Calculated properties

* 2H-SnS2 in P-3m1: r²SCAN0 elastic constant C33 11.6 GPa, elastic constant C44 3.9 GPa, elastic constant C66 49.5 GPa [lab value: C33 39 GPa (2H (also labelled 1T), trigonal berndtite, single crystal, 295 K, rho*v_L^2 from time-domain Brillouin scattering velocity)]
* SrPdAg₄ in P6̄m2, hexagonal: HSE06 hybrid DFT elastic constant C33 138.7 GPa, elastic constant C44 28.87 GPa, Poisson's ratio (Hill average) 0.304, longitudinal speed of sound in a polycrystal 3.701 km/s, transverse speed of sound in a polycrystal 1.965 km/s, elastic Debye temperature 235.5 K
* Li₂HOCl in P4mm, tetragonal: rVV10 elastic constant C33 25.36 GPa, elastic constant C44 18.36 GPa, Poisson's ratio (Hill average) 0.287
* ordered TaRhGa₀.₅Al₀.₅ in P6̄m2, hexagonal: DFT (PBEsol) elastic constant C33 361.2 GPa, elastic constant C44 29.01 GPa, Poisson's ratio (Hill average) 0.368, longitudinal speed of sound in a polycrystal 4.883 km/s, transverse speed of sound in a polycrystal 2.232 km/s, elastic Debye temperature 304.3 K
* rock-salt lithium chloride in Fm3̄m, cubic: r²SCAN+D3 elastic constant C33 68.5 GPa, elastic constant C44 28.9 GPa, elastic constant C66 28.9 GPa [lab value: C44 24.6 GPa (single crystal, 300 K)]
* metallic lead (Pb) in Fm3̄m, cubic: DFT-LDA elastic constant C33 61.1 GPa, elastic constant C44 20.8 GPa, elastic constant C66 20.8 GPa [lab value: C44 14.98 GPa (fcc, single crystal, 296 K, adiabatic)]
* orthorhombic nickel monosilicide in Pnma, orthorhombic: optB86b-vdW elastic constant C33 236 GPa, elastic constant C44 109 GPa, elastic constant C66 130 GPa
* Nb2MoZn in P4/mmm: HSE06 hybrid DFT elastic constant C33 239.0 GPa, elastic constant C44 79.16 GPa, Poisson's ratio (Hill average) 0.308, longitudinal speed of sound in a polycrystal 5.767 km/s, transverse speed of sound in a polycrystal 3.039 km/s, elastic Debye temperature 398.7 K
* Lu₂RhNi in P4/mmm, tetragonal: r2SCAN meta-GGA elastic constant C33 178.5 GPa, elastic constant C44 50.20 GPa, Poisson's ratio (Hill average) 0.317, longitudinal speed of sound in a polycrystal 3.926 km/s, transverse speed of sound in a polycrystal 2.031 km/s, elastic Debye temperature 257.9 K
* YZrNi₄Al₂ in P6̄m2, hexagonal: HSE06 hybrid DFT elastic constant C33 176.7 GPa, elastic constant C44 37.52 GPa, Poisson's ratio (Hill average) 0.328, longitudinal speed of sound in a polycrystal 5.452 km/s, transverse speed of sound in a polycrystal 2.757 km/s, elastic Debye temperature 370.2 K
* Be3Mn4Si3O12S in P-43n: vdW-DF-cx elastic constant C33 155 GPa, elastic constant C44 49.6 GPa, elastic constant C66 49.6 GPa
* WCo₂Ni in P4/mmm, tetragonal: BEEF-vdW elastic constant C33 375.2 GPa, elastic constant C44 168.3 GPa, Poisson's ratio (Hill average) 0.282, longitudinal speed of sound in a polycrystal 5.842 km/s, transverse speed of sound in a polycrystal 3.219 km/s, elastic Debye temperature 469.0 K
* Sr₂SI₂ in R3̄m, rhombohedral: HSE06+D3 elastic constant C33 16.84 GPa, elastic constant C44 4.25 GPa, Poisson's ratio (Hill average) 0.262
* Ca2Zn2GeSn in P-6m2: HSE06 hybrid DFT elastic constant C33 55.39 GPa, elastic constant C44 33.54 GPa, Poisson's ratio (Hill average) 0.192, longitudinal speed of sound in a polycrystal 4.563 km/s, transverse speed of sound in a polycrystal 2.819 km/s, elastic Debye temperature 321.8 K
* Sc4PdAg2Ga in R-3m: DFT (PBEsol) elastic constant C33 170.7 GPa, elastic constant C44 33.72 GPa, Poisson's ratio (Hill average) 0.337, longitudinal speed of sound in a polycrystal 4.788 km/s, transverse speed of sound in a polycrystal 2.377 km/s, elastic Debye temperature 299.8 K